Calculated properties

Task: estimate the r2SCAN result for Pd₂CuAu₂ (space group #12).
Answer: density of states at the Fermi level with spin-orbit coupling 0.33 per eV per atom

Task: estimate the r2SCAN+D3(BJ) result for a nanosheet of SiP (two layers, turned 180°, P over Si).
Answer: computed smallest direct gap 2.185 eV

Task: estimate the r2SCAN+rVV10 result for C12H16Cl4N2O6Pd (space group P-1).
Answer: volume 10.7 Å³/atom
Experimentally, it has a volume of 11.31 Å³/atom (173 K, diffraction).

Q: What does r2SCAN give for YAu₄Zn₃ (space group #166)?
A: The density of states at the Fermi level with spin-orbit coupling is 0.38 per eV per atom.

Q: What does r2SCAN+SOC give for InGa3Sb2As2 (space group Pm)?
A: The volume is 27.2 Å³/atom.

Task: estimate the r2SCAN+rVV10 shifted to the HSE06 gap result for NbSeI (space group #160).
Answer: computed optical absorption onset relative to Eg 0.25 eV, direct absorption edge (α = 10 μm⁻¹) 1.95 eV, direct optical absorption coefficient α at λ = 589 nm 20 per μm and theoretical maximum power conversion efficiency of a 0.5 μm thick solar cell from direct absorption 25.3 %

Task: estimate the r2SCAN+rVV10 result for Sn₂SiS₄ (space group #8).
Answer: E_hull 106 meV/atom, cohesive energy of the solid 3.96 eV per atom, theoretical density 3.83 g cm⁻³ and E_form (SOC) -0.512 eV per atom
Measurements on Sn2SiS4 (monoclinic, P21/c) find a density of 3.869 g/cm³ (X-ray density).

Q: What does r2SCAN give for Ba3Sr2Au2 (space group C2/m)?
A: The average Bader charge of Ba is 0.88 e, the average Bader charge of Sr is 0.63 e and the average Bader charge of Au is -1.95 e.

Task: estimate the r2SCAN+rVV10 shifted to the HSE06 gap result for C₄H₁₄Cl₂N₂ (space group #14).
Answer: refractive index for 589 nm light polarised at an angle of 20° to the a-axis 1.62, nb(589 nm) 1.63 and 589 nm refractive index for polarization 17° off the c-axis 1.64

Task: estimate the rev-vdW-DF2 result for Sn₂GeS₆ (space group #148) (at 4 GPa).
Answer: reciprocal of the direction-averaged inverse hole effective mass 0.563 m₀

Q: What does r2SCAN give for Y2IrZnC (space group P4/mmm)?
A: The shear modulus μ is 60.5 GPa, the Young's modulus E is 155 GPa, the Poisson's ratio is 0.28, the theoretical density is 7.77 g cm⁻³, the bulk modulus under hydrostatic loading is 111 GPa and the elastic anisotropy index Aᵁ is 1.9.

Q: What does TPSS give for Ti₄B₂PSe (space group #187)?
A: The DOS near EF (about ±0.2 eV) is 0.548 states/eV per atom.

Task: estimate the r2SCAN result for Sr2Ir3Ge (space group R-3m).
Answer: number of 5d electrons per iridium atom in filled states 8.3, iridium 5d band centre (filled states only, Fermi level at zero) -2.22 eV, number of 4s electrons per germanium atom in filled states 1.5, germanium 4s band centre (filled states only, Fermi level at zero) -9.25 eV, number of 4p electrons per germanium atom in filled states 3.1 and germanium 4p band centre (filled states only, Fermi level at zero) -3.68 eV

Q: What does HSE06 give for Cs₂NbAtBr₅ (space group #42)?
A: The max. abs. magnetic moment per Nb atom (within atomic spheres) is 0.69 μ_B.

Q: What does r2SCAN give for Zr₃VPt₁₂ (space group #123)?
A: The electric field gradient Vzz at V is 0.63 ×10²¹ V/m², the EFG asymmetry parameter η at the V site is 0.00, the size of the V NMR quadrupolar coupling CQ is 0.792 MHz and the maximum vanadium nuclear quadrupole resonance (NQR) frequency is 0.170 MHz.

Q: What does r2SCAN give for Sr₂InSn₅ (space group #71)?
A: The Drude plasma energy ħΩ_p is 6.43 eV, the Fermi velocity vF (rms) is 10.2 ×10⁵ m/s, the ρλ is 12.8 ×10⁻¹⁶ Ω m², the lowest plasma frequency ωp is 6.05 eV, the largest principal plasma frequency is 7.06 eV and the product of bulk resistivity and mean free path (ρ0λ) along the optimal axis is 11.0 ×10⁻¹⁶ Ω m².

Q: What does PET-OMat-S+D3(BJ) (machine-learned potential) give for Bi₃S₃O₂ (space group #139)?
A: The volume is 20.4 Å³/atom.
When Bi3S3O2 (I4/mmm) is measured, the volume is 20.31 Å³/atom (diffraction).

Q: What does r2SCAN give for YInGa₂S₆ (space group #15)?
A: The electron effective mass is 0.32 m₀.

Q: What does r2SCAN give for Mo₃AsP₂ (space group #187)?
A: The out-of-plane (c-axis) ρλ product is 9.521 10⁻¹⁶ Ω m².

Q: What does optB88-vdW give for HfTi₂GeO₈ (space group #65) (on the lattice of HfSn2GeO8)?
A: The computed bandgap energy is 1.65 eV.

Q: What does r2SCAN give for Ho₃Cu₃Sb₄ (space group #220)?
A: The bulk/shear modulus ratio is 1.51, the longitudinal sound velocity is 4.20 km/s, the S-wave velocity VS is 2.49 km/s, the mean acoustic wave velocity is 2.76 km/s, the Debye temperature θD is 295 K and the κph,min is 0.66 W/m-K.

Q: What does r2SCAN+U give for SrMn₂F₆ (space group #162)?
A: The high-frequency edge of the phonon DOS is 455 1/cm, the highest long-wavelength LO phonon frequency ωLO is 455 1/cm, the average phonon frequency is 227 1/cm, the Debye temperature ΘD based on the mean phonon frequency ⟨ω⟩ is 436 K, the widest phononic band gap is 0 1/cm and the zero-point vibrational energy is 42.3 meV/atom.

Task: estimate the r2SCAN result for Pa₂C₂S (space group #15).
Answer: 11 component of the elastic stiffness tensor in Voigt notation 164 GPa, 12 component of the elastic stiffness tensor in Voigt notation 78.9 GPa, 13 component of the elastic stiffness tensor in Voigt notation 75.5 GPa, 22 component of the elastic stiffness tensor in Voigt notation 222 GPa, 23 component of the elastic stiffness tensor in Voigt notation 62.0 GPa and 33 component of the elastic stiffness tensor in Voigt notation 252 GPa

Task: estimate the HSE06 result for CuGaSi2O6 (space group R3) (at 5 GPa).
Answer: volume 8.7 Å³/atom

Q: What does r2SCAN give for Pd₂ZrSb (space group #194)?
A: The partial DOS of Pd 4d states at EF per eV and Pd atom is 0.32, the partial DOS of Zr 4d states at EF per eV and Zr atom is 1.06, the partial DOS of Sb 5s states at EF per eV and Sb atom is 0.030 and the partial DOS of Sb 5p states at EF per eV and Sb atom is 0.44.

Q: What does r2SCAN give for Zr8O3N2 (space group C2/m)?
A: The computed bandgap energy is 0.00 eV.

Task: estimate the r2SCAN+rVV10 result for LiSbOS (space group #29).
Answer: number of 3p electrons per sulfur atom in filled states 4.7 and normalized first moment of the occupied S 3p projected density of states about the VBM -2.40 eV

Task: estimate the r2SCAN+rVV10 result for C₁₂H₂₄CdCl₆N₄O₂ (space group #2).
Answer: 24 component of the elastic stiffness tensor in Voigt notation 7.6 GPa, 25 component of the elastic stiffness tensor in Voigt notation -1.8 GPa, 26 component of the elastic stiffness tensor in Voigt notation -4.3 GPa, 34 component of the elastic stiffness tensor in Voigt notation 8.7 GPa, 35 component of the elastic stiffness tensor in Voigt notation -0.5 GPa and 36 component of the elastic stiffness tensor in Voigt notation -5.5 GPa

Task: estimate the r2SCAN+rVV10 result for Fm-3m BaF2(110) on F-43m SiC(110).
Answer: interface separation energy 1.37 J/m², closest atomic contact across the interface 1.67 Å and interface dipole potential step ΔV -2.24 eV

Task: estimate the r2SCAN+U result for Fe₂Al₉Si₄O₂₄ (space group #12) (remark: has imaginary modes; without LO-TO splitting).
Answer: highest-frequency Γ mode without LO–TO splitting 1002 1/cm

Task: estimate the r2SCAN result for DyIrIn (space group #189).
Answer: abs. cross section per particle volume (small sphere in water, 400–700 nm) 15 μm²/μm³ and abs. cross section per particle volume (small sphere in water, 700–1350 nm) 5.5 μm²/μm³

Task: estimate the r2SCAN+U+rVV10 shifted to the HSE06 gap result for KMnSnCl₅ (space group #15).
Answer: static index of refraction (electronic only) 1.83, ε∞ 3.34, 589 nm refractive index 1.89, birefringence in the long-wavelength limit 0.026, Δn at 589 nm 0.028 and Abbe value 19